Computed values

Calculations on trigonal Ru₂RbCs₃O₈ in P3̄m1 with r2SCAN meta-GGA yield an atomic volume of 22.1 Å3/atom. With r2SCAN meta-GGA, we obtain for cubic trinickel tetraselenide (Ni₃Se₄) in Fd3̄m (+0.5% equibiaxial strain in (001)) an atomic volume of 17.5 Å3/atom. Experiment gives unstrained Ni3Se4 (C2/m) a volume of 16.79 Å³/atom (diffraction). Calculations on In2GaBNP3 in P1 with MACE-MPA-0 (machine-learned potential) yield an atomic volume of 17.9 Å3/atom. With r2SCAN+rVV10, we obtain for Bi2MnHfS6 in C2/m an atomic volume of 21.8 Å3/atom.